DFT results

Task: estimate the r2SCAN+rVV10 result for Cs3GaAs2 in P21/c.
Answer: theoretical smallest direct band-gap energy E_g,dir 1.17 eV

Q: What does HSE06 give for pyrite-type manganese diselenide?
A: The theoretical smallest direct band-gap energy E_g,dir is 1.87 eV.

Task: estimate the HSE06 result for monoclinic V4Al2O9 in No. 15.
Answer: theoretical smallest direct band-gap energy E_g,dir 2.33 eV

Q: What does HSE06 give for orthorhombic TcLaO5 in No. 63?
A: The theoretical smallest direct band-gap energy E_g,dir is 3.08 eV and the theoretical band gap with SOC is 2.96 eV.

Q: What does GW (G0W0@r2SCAN) give for rhombohedral silver titanium phosphate in No. 167?
A: The theoretical smallest direct band-gap energy E_g,dir is 4.57 eV, the Z factor at the valence band edge is 0.75, the quasiparticle residue at the bottom of the conduction band is 0.72, the theoretical band gap with SOC is 4.45 eV and the theoretical SOC-corrected minimum direct gap is 4.50 eV.

Q: What does HSE06 give for monoclinic NpGa2SrBr8 in No. 10?
A: The theoretical smallest direct band-gap energy E_g,dir is 1.45 eV.

Task: estimate the GW (G0W0@r2SCAN) result for orthorhombic tantala in No. 63.
Answer: theoretical smallest direct band-gap energy E_g,dir 5.37 eV, Z factor at the valence band edge 0.76, quasiparticle residue at the bottom of the conduction band 0.81, theoretical band gap with SOC 5.22 eV and theoretical SOC-corrected minimum direct gap 5.35 eV
Experiment gives Ta2O5 (Amm2) a band gap of 4.0 eV (powder, diffuse reflectance). Experiment gives Ta2O5 (phase not stated) a band gap of 4.0 eV (n-type).

Task: estimate the revPBE result for CsCl-type CsBr in Pm-3m.
Answer: theoretical smallest direct band-gap energy E_g,dir 4.22 eV
Measurements on CsBr (Pm-3m) find a band gap of 7.3 eV.

Task: estimate the HSE06 result for triclinic IrY6Cl10 in No. 2.
Answer: theoretical smallest direct band-gap energy E_g,dir 0.51 eV

Q: What does GW (G0W0@HSE06) give for tetragonal silver indium telluride in No. 115?
A: The theoretical smallest direct band-gap energy E_g,dir is 0.95 eV, the Z factor at the valence band edge is 0.76, the quasiparticle residue at the bottom of the conduction band is 0.78, the theoretical band gap with SOC is 0.76 eV and the theoretical SOC-corrected minimum direct gap is 0.76 eV.
In the lab, AgInTe2 (I-42d) shows a smallest direct gap of 1.12 eV (300 K, absorption) and a band gap of 0.96 eV.

Task: estimate the HSE06 result for orthorhombic SnAg2K2Te4 in No. 42.
Answer: theoretical smallest direct band-gap energy E_g,dir 0.99 eV, theoretical band gap with SOC 0.99 eV and theoretical SOC-corrected minimum direct gap 0.99 eV

Task: estimate the HSE06 result for orthorhombic WCa3O5Cl2 in No. 62.
Answer: theoretical smallest direct band-gap energy E_g,dir 5.04 eV, theoretical band gap with SOC 5.03 eV and theoretical SOC-corrected minimum direct gap 5.03 eV

Q: What does r2SCAN give for hexagonal CoSr3N3 in No. 176?
A: The theoretical smallest direct band-gap energy E_g,dir is 0.27 eV.

Q: What does r2SCAN+U give for monoclinic NiNa4O3 in No. 12?
A: The theoretical smallest direct band-gap energy E_g,dir is 1.77 eV.

Task: estimate the HSE06 result for GaTeS3 in P21/c.
Answer: theoretical smallest direct band-gap energy E_g,dir 0.69 eV, theoretical band gap with SOC 0.62 eV and theoretical SOC-corrected minimum direct gap 0.62 eV

Task: estimate the r2SCAN+rVV10 result for triclinic cadmium pyrophosphate in No. 2.
Answer: theoretical smallest direct band-gap energy E_g,dir 3.93 eV

Q: What does HSE06 give for livingstonite (HgSb4S8)?
A: The theoretical smallest direct band-gap energy E_g,dir is 2.49 eV.

Task: estimate the HSE06 result for orthorhombic ordered Hg0.5Zn0.5Se in No. 33.
Answer: theoretical smallest direct band-gap energy E_g,dir 1.01 eV, crystallographic density D_x 6.75 g cm⁻³ and decomposition energy ΔE_d (compound minus competing phases) 10 meV atom⁻¹

Task: estimate the HSE06 result for rhombohedral Be2BiRbCl8 in No. 148.
Answer: theoretical smallest direct band-gap energy E_g,dir 4.59 eV, theoretical band gap with SOC 3.32 eV and theoretical SOC-corrected minimum direct gap 3.41 eV

Q: What does HSE06 give for monoclinic TiPuO5 in No. 12?
A: The theoretical smallest direct band-gap energy E_g,dir is 2.61 eV.

Task: estimate the HSE06 result for orthorhombic ZnN6O14 in No. 43.
Answer: theoretical smallest direct band-gap energy E_g,dir 3.10 eV and theoretical band gap with SOC 3.10 eV

Task: estimate the HSE06 result for orthorhombic RuFrS2 in No. 71.
Answer: theoretical smallest direct band-gap energy E_g,dir 1.19 eV

Q: What does HSE06 give for C24H34N2O10 in P-1?
A: The theoretical smallest direct band-gap energy E_g,dir is 3.91 eV and the theoretical band gap with SOC is 3.91 eV.

Task: estimate the HSE06 result for monoclinic C6H7N3O in No. 15.
Answer: theoretical smallest direct band-gap energy E_g,dir 4.11 eV and theoretical band gap with SOC 4.11 eV

Q: What does HSE06 give for triclinic C11H11ClN2O6S in No. 2?
A: The theoretical smallest direct band-gap energy E_g,dir is 4.37 eV and the theoretical band gap with SOC is 4.24 eV.

Q: What does HSE06 give for orthorhombic Nb4GaTe6Se2 in No. 44?
A: The theoretical smallest direct band-gap energy E_g,dir is 0.69 eV.

Q: What does HSE06 give for tetragonal BiInNi2Ti2 in No. 122?
A: The theoretical smallest direct band-gap energy E_g,dir is 0.52 eV, the theoretical band gap with SOC is 0.51 eV and the theoretical SOC-corrected minimum direct gap is 0.51 eV.

Task: estimate the HSE06 result for monoclinic MnNiCsCl6 in No. 5.
Answer: theoretical smallest direct band-gap energy E_g,dir 1.81 eV

Task: estimate the HSE06 result for KFe(SO4)2 in C2/m.
Answer: theoretical smallest direct band-gap energy E_g,dir 3.67 eV

Q: What does GW (G0W0@r2SCAN) give for orthorhombic GaY3O6 in No. 36?
A: The theoretical smallest direct band-gap energy E_g,dir is 6.19 eV, the Z factor at the valence band edge is 0.78, the quasiparticle residue at the bottom of the conduction band is 0.84, the theoretical band gap with SOC is 6.03 eV and the theoretical SOC-corrected minimum direct gap is 6.19 eV.
As measured, it has a band gap of 5.49 eV (powder, UV-visible absorption).

Task: estimate the r2SCAN+rVV10 result for trigonal HfSc2MgTe6 in No. 162.
Answer: theoretical smallest direct band-gap energy E_g,dir 1.35 eV

Q: What does HSE06 give for trigonal AlInTeO6 in No. 150?
A: The theoretical smallest direct band-gap energy E_g,dir is 4.15 eV.